[r²SCAN+rVV10] AcHICl (R3m): lattice vibrational free energy at 50 K = 56 meV/atom, lattice vibrational free energy at 100 K = 51 meV/atom, lattice vibrational free energy at 200 K = 29 meV/atom, lattice vibrational free energy at 298 K = -2 meV/atom, lattice vibrational free energy at 600 K = -133 meV/atom, lattice vibrational free energy at 1000 K = -362 meV/atom
[HSE06] YWB₄ (Pbam): calculated bandgap energy = 0.4 eV
[r²SCAN] CoNiSi₄ (R3̄m): electrical resistivity at 300 K = 6 uOhm cm
[r²SCAN] zinc-blende indium phosphide: formation energy = -0.4 eV/atom [measured: formation enthalpy = -75 kJ/mol (298 K, thermochemical tables)]